First-principles data

HgLi2GeS2Se2 (Fmm2)
functional: HSE06 hybrid DFT
volume per atom: 23 Å³/atom

HfF4 (hafnium fluoride) (P2_1/c)
functional: r2SCAN meta-GGA
volume per atom: 12 Å³/atom
experimental value: HfF4 (C2/c): volume 11.89 Å³/atom (diffraction)